DFT results

According to HSE, the (101) face of Al2SiTe (No. 122) (outermost layer half a plane of Al, subsurface Te, from the bulk band edges) has a VBM depth below vacuum of 5.1 eV. According to r2SCAN+rVV10, LiMg11HgAu5Al6O24 (No. 2) has a mass density of 6.81 g/cc, a formation energy with respect to competing phases of 41 meV atom⁻¹ and a cohesive energy of the solid of 5.28 eV/atom. According to r2SCAN with HSE06 band edges, a crystalline TaWC2 gate electrode on Al2O3, with 7 O/nm² at the interface (remark: a learned potential made the glass; doubtful) has a Φ_Bp of 3.914 eV. According to PET-OMat-S (machine-learned potential), Ta3Ti2W3 (No. 71) has an E_form of 0.0 eV/atom. At the r²SCAN level, YRu2IrC (No. 123) shows an interband imaginary permittivity ε″ at 3 eV of 18 and an interband imaginary permittivity ε″ at 5 eV of 12. At the GGA-PBEsol level, a substitutional silicon impurity at the germanium site (Si_{Ge}) (site 3 of 5) in Ti4ZnGe7 (No. 119) (14.3% Si) shows an electronic DOS in a window of about ±0.4 eV centered on the Fermi energy of 0.389 states/eV per atom. At the r²SCAN level, CaZnGa (P63/mmc) shows an average volume per atom of 21 Å^3/atom. At the r2SCAN+rVV10 with HSE06 band edges level, S on Se's site in Hg2P2Se6 (C2/c) (site 8f at 0.12 0.42 0.12, in the growth that favours it most) shows a defect formation energy at the valence band maximum (q = 0) of 0.06 eV, a defect formation energy at the valence band maximum (q = -1) of 2.60 eV and a defect formation energy at the valence band maximum (q = -2) of 3.93 eV. According to r2SCAN+D3(BJ), W2Mo3S4Se6 (No. 8) has an avg. interlayer spacing of 6.411 Å. According to r²SCAN, YCo2Ga (No. 51) has a mass density of 6.96 g/cc. According to r²SCAN, AgCrGeSe3 (No. 63) has a ratio of bulk modulus to shear modulus of 2.03, a longitudinal sound velocity of 3.66 km/s, a S-wave velocity V_S of 2.00 km/s, a v_m of 2.23 km/s, a T_Debye of 237 K and a glass limit of κ_lat of 0.54 W/m·K. According to r²SCAN, Ti2NiRh (P4/mmm) has a first-neighbor distance r(Ti–Ni) of 2.59 Å and a first-neighbor distance r(Ti–Rh) of 2.68 Å. At the r²SCAN level, ferrous mercury thiocyanate (No. 82) shows a calculated bandgap of 0.5 eV. According to r²SCAN, erbium vanadate (No. 88) has a 5d orbital population per Er atom (occupied states) of 1.1, an occupied Er 5d band center relative to the valence band maximum of -3.13 eV, a 3d orbital population per V atom (occupied states) of 2.9, an occupied V 3d band center relative to the valence band maximum of -3.38 eV, a 2p orbital population per O atom (occupied states) of 4.8 and an occupied O 2p band center relative to the valence band maximum of -2.30 eV. According to r²SCAN, Hf2RhAu (No. 12) has a stiffness coefficient c44 of 62.6 GPa, a stiffness coefficient c55 of 64.0 GPa, a stiffness coefficient c66 of 47.4 GPa, a stiffness coefficient c15 of -0.1 GPa, a stiffness coefficient c25 of -23.5 GPa and a stiffness coefficient c35 of 6.4 GPa. According to r²SCAN, Y6Mg5Zn (Cmmm) has a g(E_F) of 1.11 per eV per atom. At the r²SCAN level, Ta2W3Ti2 (No. 166) shows a mass density of 14.50 g/cc, a mean NN distance of 2.719 Å, an a of 4.563 Å, a lattice parameter c of 19.23 Å and a mean distance d_avg of the 8 nearest atoms from the Ti site of 2.787 Å. According to r²SCAN, Ca2CdNpO6 (R3) has a calculated lowest direct bandgap of 2.16 eV and a calculated band gap with SOC of 1.90 eV. According to r²SCAN, Sr4RhO6 (R-3c) has a bulk modulus K of 105 GPa. According to r²SCAN, Ni7P4 (No. 187) has a magnetization M of 0.0 μB/atom. According to r2SCAN+U shifted to the HSE06 gap, bismuth iron oxide (No. 12) has a refractive index n (λ → ∞) of 2.47, a high-frequency dielectric constant ε_∞ of 6.11, a refractive index n (λ = 589 nm) of 2.60, a double refraction at long wavelengths of 0.097, a birefringence at 589 nm of 0.118 and a reciprocal dispersive power of 15. As measured, BiFeO3 (R3c) has a refractive index of 2.91 (at 1550 nm, 298 K, polycrystalline film, graded-index model, spectroscopic ellipsometry). As measured, BiFeO3 (R3c) has a size of the birefringence of 0.34 (at 550 nm, optically negative, 297 K, retardation measured on an oblique cut). According to r2SCAN+U+rVV10, BaMnBr6 (No. 15) has an E_VBM − E_VBM(opposite spin) of 0.15 eV and an onset of opposite-spin states above the bottom of the conduction band of 2.46 eV. According to r²SCAN, paraelectric barium aluminum oxide has a wavenumber of the highest-lying longitudinal polar phonon of 980 cm^-1. According to HSE, a sulfur–vacancy defect pair (S_{P}–V_{Ga}) in gallium monophosphide (remark: at or just beyond a band edge in HSE06) has an E(+/0) - E_VBM of -0.04 eV and an E_CBM - E(+/0) of 2.28 eV. According to r2SCAN+U, Na3Sc3MoO8 (No. 12) has an electron DOS effective mass of 4.6 mₑ, a 300 K effective density of conduction-band states N_C of 2.5e+20 per cm³, a CB1–CB2 separation within the CBM spin channel of 0.87 eV, a hole effective mass of 43 mₑ, a hole DOS mass m_dh of 16 mₑ and a 300 K effective density of valence-band states N_V of 1.6e+21 per cm³. According to r²SCAN, SrGaGe (No. 194) has a Sr c-axis RMS displacement at 298 K of 0.098 Å, a 298 K rms displacement ⟨u_⊥c²⟩^(1/2) of strontium atoms of 0.099 Å, a Ga c-axis RMS displacement at 298 K of 0.146 Å, a 298 K rms displacement ⟨u_⊥c²⟩^(1/2) of gallium atoms of 0.087 Å, a Ge c-axis RMS displacement at 298 K of 0.118 Å and a 298 K rms displacement ⟨u_⊥c²⟩^(1/2) of germanium atoms of 0.084 Å. At the GGA-PBEsol level, LiSrBi (P4/nmm) shows a calculated E_g^dir of 0.600 eV. According to r2SCAN+U+rVV10, RbTlVI6 (No. 149) has an electric field gradient V_zz at Rb of -1.99 ×10²¹ V/m², an EFG asymmetry (Rb) of 0.02, a size of the Rb NMR quadrupolar coupling C_Q of 6.41 MHz, a frequency of the uppermost Rb NQR line of 3.20 MHz, an electric field gradient V_zz at Tl of 1.50 ×10²¹ V/m² and an EFG asymmetry (Tl) of 0.25. According to HSE06 + SOC, electrons in the conduction band of BaZnSn2F8 (No. 2) has a Seebeck coefficient (1e+18 cm⁻³ doping, 900 K) of -767 uV/K, a Seebeck coefficient (1e+19 cm⁻³ doping, 900 K) of -569 uV/K, a Seebeck coefficient (1e+20 cm⁻³ doping, 900 K) of -372 uV/K and a Seebeck coefficient (1e+21 cm⁻³ doping, 900 K) of -185 uV/K. At the SevenNet-0 (machine-learned potential) level, Ti2NiSi2 (No. 127) shows an E_form of -0.8 eV/atom. According to r2SCAN+rVV10, TmAgTe2 (No. 113) has a maximum phonon wavenumber of 167 cm^-1, a maximum ω_LO(Γ) of 167 cm^-1, a ⟨ω_ph⟩ of 94 cm^-1, a Debye temperature θ_D from the average phonon frequency of 181 K, a largest phonon DOS gap of 0 cm^-1 and a vibrational zero-point energy of 17.5 meV atom⁻¹. According to r2SCAN+rVV10, C9H5ClFNO2S (No. 14) has a size of the S NMR quadrupolar coupling C_Q of 11.5 MHz, a frequency of the uppermost S NQR line of 5.77 MHz, an electric field gradient V_zz at Cl of 32.9 ×10²¹ V/m², an EFG asymmetry (Cl) of 0.11, a size of the Cl NMR quadrupolar coupling C_Q of 65.1 MHz and a frequency of the uppermost Cl NQR line of 32.6 MHz.